Computed values

compound, space group, system, theory, remark, result, measured
L10 AuCu, P4/mmm, -1% uniaxial strain along [110], r2SCAN, -, cell parameter a 2.823 Å; unit-cell parameter c 3.637 Å; density ρ 14.92 g/cm³; mean nearest-neighbour distance 2.693 Å; shortest Au–neighbor distance in the first coordination shell 2.693 Å; distance from gold to the furthest atom in its first coordination sphere 2.823 Å, "unstrained AuCu (tetra-auricupride, P4/mmm): density 15.03 g/cm³; unstrained AuCu (P4/mmm): a = 2.8, c = 3.67 Å (X-ray diffraction)"
Ba₂CaAu₃Sn₄, P4̄m2, -, r2SCAN, "metallic, and in good metals electrons carry most of the heat", K/μ 2.91; speed of longitudinal sound waves 3.11 km/s; transverse sound velocity 1.51 km/s; average sound speed v_avg 1.70 km/s; Debye temperature 166 K; minimum lattice contribution to the thermal conductivity 0.37 W/(m·K), -
La2Zn4Ga3Sn, P-4m2, -, r2SCAN, -, Sn 5p PDOS at EF (states/eV/Sn atom) 0.29, -
BaAg5Zn2, Immm, "(010) surface, 11.4 Å film", WC, -, work function 3.27 eV, -
(C₃H₅ON₂)(NO₃), Cc, -, r2SCAN+rVV10, -, calculated band gap 4.04 eV, -
La3Zn4Ge4, C2/m, -, r2SCAN, -, reflectivity at 450 nm 52 %; reflectivity at 550 nm 50 %; reflectivity at 633 nm 50 %; reflectivity at 650 nm 50 %, -
Tl₂GeS₄, P2₁/c, -, r2SCAN+rVV10, -, density ρ 5.59 g/cm³; signed distance to the hull of all other phases (positive above) 3 meV per atom; cohesive energy 3.43 eV per atom, -
B2 ScCd, -, -, r2SCAN, -, bulk modulus 74 GPa, -
Mg₂InGa₉, P4/mmm, -, r2SCAN, -, unscreened intraband plasma energy 8.84 eV; minimum unscreened ħω_p over polarizations 8.22 eV; lowest plasmon energy 13.32 eV; quasi-static Q_LSPR (−ε1/ε2) at 633 nm 2.4; αs (opaque sample) 10 %; luminous transmittance T_lum for a 10 nm thin film 10 %, -
a-Sn-Zn-O (cation ratio Sn:Zn = 67:33), -, -, r2SCAN+rVV10, a learned potential made the glass; this method failed its lab check; its conductivities tend to be low, Allen-Feldman thermal conductivity at 100 K 0.439 W/(m·K); Allen-Feldman thermal conductivity at 150 K 0.580 W/(m·K); Allen-Feldman thermal conductivity at 200 K 0.677 W/(m·K); Allen-Feldman thermal conductivity at 250 K 0.744 W/(m·K); Allen-Feldman thermal conductivity at 400 K 0.850 W/(m·K); Allen-Feldman thermal conductivity at 500 K 0.882 W/(m·K), -
TlHf₂N₃, P3̄m1, -, r2SCAN, -, density ρ 11.61 g/cm³; signed distance to the hull of all other phases (positive above) 111 meV per atom; cohesive energy 6.21 eV per atom, -
CoSi3P3, P21, -, r2SCAN with spin–orbit coupling, "The undoped crystal's own electrons and holes change the coefficient by 10 μV/K or more up to 10¹⁸ per cm³ at 900 K, and the second set's often at heavier doping and lower temperature too. Those values hang on the gap, and on giving electrons and holes the same relaxation time. r2SCAN usually makes a gap too narrow", Seebeck coefficient along the maximum-conductivity direction at zero doping and T = 900 K -500 uV/K; undoped Seebeck coefficient along the second-best conducting direction at 900 K -370 uV/K; undoped Seebeck coefficient along the third-best conducting direction at 900 K -321 uV/K, -